ordered Hf0.5Ti0.5Ir3 (P4/mmm, No. 123) was studied in r2SCAN meta-GGA, where its ε_2^inter(0.5 eV) equals 56, its ε_2^inter(0.75 eV) equals 30, its ε_2^inter(1 eV) equals 34, its ε_2^inter(1.25 eV) equals 36, its ε_2^inter(1.5 eV) equals 22 and its ε_2^inter(2 eV) equals 22.
Within r2SCAN+rVV10, ScPd2Sn2 (Pmmn, No. 59) is found to have an atomic volume of 20.0 Å^3/atom.
TaTiNb4Ge4 (P4/m) (+2.25% biaxial strain in the (110) plane, other dimensions held) was studied in r2SCAN meta-GGA, where its average nearest-neighbor distance ⟨d_NN⟩ equals 2.632 Å, its shortest Ti–X distance (X in the first shell) equals 2.630 Å and its maximum first-shell Ti–neighbour separation r_max equals 2.671 Å.
Within r2SCAN+U, Mn2Si2O7 (Cmcm) is found to have a mean Mn Bader volume of 9.0 Å³, a mean Si Bader volume of 2.8 Å³ and a mean O Bader volume of 15.3 Å³.
CaPb2SnBr8 (P2/m, No. 10) was studied in r2SCAN+rVV10, where its electron DOS mass m_de equals 1.6 m_0, its 300 K effective density of conduction-band states N_C equals 4.9e+19 per cm³, its gap to the next-higher conduction band equals 0.20 eV, its m_h equals 0.93 m_0, its hole DOS effective mass equals 1.2 m_0 and its N_v at room temperature equals 3.2e+19 per cm³.
BiSb2Te4 (R-3m, No. 166) was studied in r2SCAN+rVV10, where its formation energy per atom equals -0.10 eV atom⁻¹.
A vacancy on the selenium sublattice (V_{Se}) in Zn3BeSe4 (P-43m, No. 215) was studied in r2SCAN with HSE06 band edges, where its zero-phonon line (ZPL) for hole capture at q = +1 equals 1.74 eV, its lattice relaxation energy for hole capture by the +1 charge state equals 1.15 eV, its average phonon energy for hole capture in charge state +1 equals 15 meV, its lower-bound Huang-Rhys factor for capture of a hole by the defect with charge +1 equals 75.9, its classical hole capture barrier (q = +1) equals 0.08 eV and its emission peak energy for radiative hole capture in charge state +1 equals 0.60 eV.
Y2FeSbO7 (Imma, No. 74) was studied in r2SCAN+U, where its vib. free energy (50 K) equals 66 meV/atom, its vib. free energy (100 K) equals 64 meV/atom, its vib. free energy (200 K) equals 56 meV/atom, its vib. free energy (298 K) equals 40 meV/atom, its vib. free energy (600 K) equals -46 meV/atom and its vib. free energy (1000 K) equals -215 meV/atom.
Hf2Zr2P (P-3m1, No. 164) was studied in SevenNet-l3i5 (machine-learned potential), where its softest optical mode frequency at q = 0 (negative if unstable) equals 62.76 cm⁻¹.
Ag2MgGeO4 (I-4, No. 82) was studied in r2SCAN with HSE06 band edges, where its p-type pinning energy E_pin(p) − E_VBM equals 0.64 eV and its E_C − E_F at the n-type dopability limit equals -0.13 eV.
Within rVV10, C12H8AgN5O3 (C2) (at 1.5 GPa) is found to have an atomic volume of 10.0 Å^3/atom. When C12H8AgN5O3 (C2) at ambient pressure is measured, the volume is 11.46 Å³/atom (293 K, diffraction).
Within r2SCAN+rVV10, Y9In3N2 (P-3m1, No. 164) is found to have an elongation of the Wulff polyhedron of 1, a flatness of the Wulff construction of 1.08, a surface area fraction of the dominant form on the equilibrium crystal shape of 35 %, a surface energy weighted by Wulff facet area fractions of 1.273 J m-2, an E_f of a 5 nm nanoparticle of -0.695 eV atom⁻¹ and an equilibrium morphology sphericity of 0.95.
Within SevenNet-l3i5 (machine-learned potential), ZrRhGa (P6_3/mmc, No. 194) is found to have a softest optical mode frequency at q = 0 (negative if unstable) of -46.15 cm⁻¹.
Ba2(OH)2BrCl (P3m1, No. 156) was studied in r2SCAN shifted to the HSE06 gap, where its long-wavelength index of refraction equals 1.67, its high-frequency dielectric constant equals 2.80, its index of refraction at 589 nm equals 1.70, its long-wavelength refractive-index anisotropy equals 0.002, its double refraction for 589 nm light equals 0.000 and its Abbe coefficient equals 43.
ScMn2B (Cmcm, No. 63) was studied in r2SCAN meta-GGA, where its formation energy per atom equals -0.28 eV atom⁻¹.
Within DFT (PBEsol), BaTa2O6 (P-31m, No. 162) is found to have a formation energy per atom of -3.09 eV atom⁻¹.
Within r2SCAN meta-GGA, Li2BaZrS4 (I-42m, No. 121) is found to have an electron DOS mass m_de of 2.5 m_0, a 300 K effective density of conduction-band states N_C of 1e+20 per cm³, a gap to the next-higher conduction band of 0.16 eV, a m_h of 1.3 m_0, a hole DOS effective mass of 1.2 m_0 and a N_v at room temperature of 3.3e+19 per cm³.
MnFeCrO4 (P4_122, No. 91) was studied in r2SCAN+U, where its electron band mass equals 23.00 m_0.
HgCdO2 (C2/m) was studied in G0W0 with spin-orbit coupling, where its computed E_g equals 2.11 eV.
Within r2SCAN+rVV10, the Rh(100)–monolayer GaSe interface is found to have an unrelaxed separation energy per unit area of 1.31 J m-2, an interfacial spacing of 2.25 Å, a work function Φ of the contact of 5.19 eV and a vacuum-level shift ΔE_vac upon sheet adsorption of -0.772 eV.
Within r2SCAN+rVV10 shifted to the HSE06 gap, C14H8CuN4S2 (C2/c, No. 15) is found to have a long-wavelength index of refraction of 1.90, a high-frequency dielectric constant of 3.61, an index of refraction at 589 nm of 1.96, a long-wavelength refractive-index anisotropy of 0.590, a double refraction for 589 nm light of 0.655 and an Abbe coefficient of 19.
Within r2SCAN+rVV10, NaTaO3(120) covered by Ag(111) (remark: this method failed a lab check: a work of adhesion's change between two substrates) is found to have a reversible work per unit area to separate the interface into two free surfaces of 0.440 J m-2, an adhesion energy W_ad (capped at twice the metal's surface energy) of 0.440 J m-2 and an equilibrium wetting angle θ_eq of 130 deg.
ordered Sc0.5Ga0.5N (P4/nmm, No. 129) was studied in DFT (PBEsol), where its formation energy per atom equals -1.09 eV atom⁻¹.
Within r2SCAN meta-GGA, Ni8RuTe8 (Fm-3m, No. 225) is found to have a Fermi-level density of states g(E_F) in the presence of SOC of 0.69 per eV per atom.